crystal & space group & case & lab value & theory & remark & result \\
\hline
Ni6AlB2 & Immm & - & - & DFT-r2SCAN & - & bulk resistivity times mean free path along the axis where the product is largest 25.0 ×10⁻¹⁶ Ω m² \\
LaGeSe3 & P21/c & - & - & r2SCAN+rVV10 shifted to the HSE06 gap & - & refractive index at 589 nm in a direction 20° from the a axis 2.98; n_b(589 nm) 3.03; n(589 nm) at 54° from c 3.06 \\
film of Pt₃Hf on a-Al₂O₃ & - & - & - & r2SCAN with HSE06 band edges & a learned potential made the glass; doubtful & hole injection barrier 3.479 eV \\
Zr6AgO & P-1 & - & - & DFT-r2SCAN & - & Zr 4d orbital occupancy per atom 3.0; centre of gravity of the occupied Zr 4d states with respect to the Fermi energy -1.48 eV; Ag 4d orbital occupancy per atom 9.7; centre of gravity of the occupied Ag 4d states with respect to the Fermi energy -5.38 eV; O 2p orbital occupancy per atom 4.8; centre of gravity of the occupied O 2p states with respect to the Fermi energy -7.06 eV \\
LaGa₂Sb & P4/mmm & - & - & DFT-r2SCAN & - & E_f -0.60 eV atom⁻¹ \\
C₄H₁₆Cl₆N₂Sn & Pnnm & - & - & r2SCAN+rVV10 & - & energy separation ΔE to the next valence band 0.00 eV \\
Cs₂S₅ (dicesium pentasulfide) & P2₁2₁2₁ & - & - & r2SCAN+rVV10 & - & ratio of bulk to shear moduli (K/G) 2.24; longitudinal speed of sound 2.65 km/s; transverse wave speed c_T 1.40 km/s; v_m 1.57 km/s; Debye characteristic temperature 148 K; κ_min 0.31 W m-1 K-1 \\
CaYRh₂In₄ & Amm2 & - & - & DFT-r2SCAN & - & bulk modulus B_0 85 GPa \\
Sc₂Ag₂Al & Cmmm & - & - & DFT-r2SCAN & - & orbital-resolved DOS at E_F for Sc 3d (eV⁻¹ per Sc atom) 1.12; orbital-resolved DOS at E_F for Ag 4d (eV⁻¹ per Ag atom) 0.051; orbital-resolved DOS at E_F for Al 3p (eV⁻¹ per Al atom) 0.33 \\
CoFe₅(PO₄)₆ & R3 & - & - & r2SCAN+U & - & 11 component of the elastic stiffness tensor in Voigt notation 258 GPa; 12 component of the elastic stiffness tensor in Voigt notation 137 GPa; 13 component of the elastic stiffness tensor in Voigt notation 102 GPa; 33 component of the elastic stiffness tensor in Voigt notation 215 GPa; 44 component of the elastic stiffness tensor in Voigt notation 43.4 GPa; 14 component of the elastic stiffness tensor in Voigt notation 0.8 GPa \\
CuNiGaF₆ & P3̄1c & - & - & r2SCAN+U shifted to the HSE06 gap & - & theoretical excess of the optical onset over the energy gap 0.25 eV; E_onset (direct absorption, α = 10/μm) 3.07 eV; optical absorption coefficient for vertical transitions at a wavelength of 589 nm 0.00 per μm; ideal solar cell efficiency for a 0.5 μm thick absorber with direct absorption only 10.0 % \\
Cr₂B (dichromium boride) & I4/mcm & - & Cr2B (Cr2B intermetallic, Fddd): Debye temperature 804 K (calorimetric, heat capacity) & DFT-r2SCAN & metallic, and in good metals electrons carry most of the heat & ratio of bulk to shear moduli (K/G) 1.53; longitudinal speed of sound 9.23 km/s; transverse wave speed c_T 5.45 km/s; v_m 6.04 km/s; Debye characteristic temperature 857 K; κ_min 2.5 W m-1 K-1 \\
Ni8RuS8 & Fm-3m & - & - & DFT-r2SCAN & - & L* value 80; a* -1; CIELAB yellow-blue coordinate b* 0.00; chroma (C*_ab) 1 \\
Y₄PdIn₃ & P4/mmm & - & - & DFT-r2SCAN & - & principal EFG component V_zz at the Pd site 2.01 ×10²¹ V/m²; η_Q(Pd) 0.00; abs(C_Q) for Pd 32.0 MHz; position of the highest-frequency peak in the palladium NQR spectrum 9.61 MHz \\
BaSc₂Zr₃C₅ & C2/m & - & - & DFT-r2SCAN & - & E_f -0.60 eV atom⁻¹ \\
HfTa₅Mo₆(001) surface & Immm & 13.6 Å thick & - & HSEsol & doubtful: it includes the strain energy of another functional's geometry & surface energy per unit area 3.15 J m⁻² \\
Ga₄PN₂Sb & Pm & - & - & SevenNet-0 (machine-learned potential) & doubtful: it relaxed to a cell whose proportions differ from the given one's by over 8% & lowest ω_opt(Γ) (< 0 if imaginary) 43.24 cm-1 \\
SrCo₂Ga & P6₃/mmc & - & - & DFT-r2SCAN & - & E_f -0.14 eV atom⁻¹ \\
CsLiOsH₆ & Cm & - & - & r2SCAN shifted to the HSE06 gap & - & theoretical excess of the optical onset over the energy gap 0.76 eV; E_onset (direct absorption, α = 10/μm) 3.00 eV; optical absorption coefficient for vertical transitions at a wavelength of 589 nm 0.00 per μm; ideal solar cell efficiency for a 0.5 μm thick absorber with direct absorption only 3.2 % \\
YThPt₆ & P4/mmm & - & - & DFT-r2SCAN & - & theoretical E_gap 0.00 eV \\
RaIr₄S₈ & C2/m & - & - & DFT-r2SCAN & - & principal EFG component V_zz at the Ra site 44.0 ×10²¹ V/m²; η_Q(Ra) 0.97 \\
alpha-zirconium & - & +1.5% shear deformation between [112̄0] and [0001] & - & SCAN+rVV10 & - & electronic DOS in a window of about ±0.2 eV centered on the Fermi energy 0.934 states/eV per atom; ⟨v_F⟩ 3.278 10⁵ m/s; E(ε) − E(0) 0.393 meV per atom; shear stress 0.390 GPa \\
Ba2Sb & I4/mmm & -0.5% uniaxial strain along [110] & - & DFT-PBEsol & doubtful & electronic DOS in a window of about ±0.2 eV centered on the Fermi energy 0.693 states/eV per atom \\
ZnMn₂O₄ (zinc manganese oxide) & I4₁/amd & - & formation enthalpy -1337 kJ/mol, or -1.9796 eV/atom (hetaerolite, 298.15 K) & PBE+D3 & - & E_f -1.64 eV atom⁻¹ \\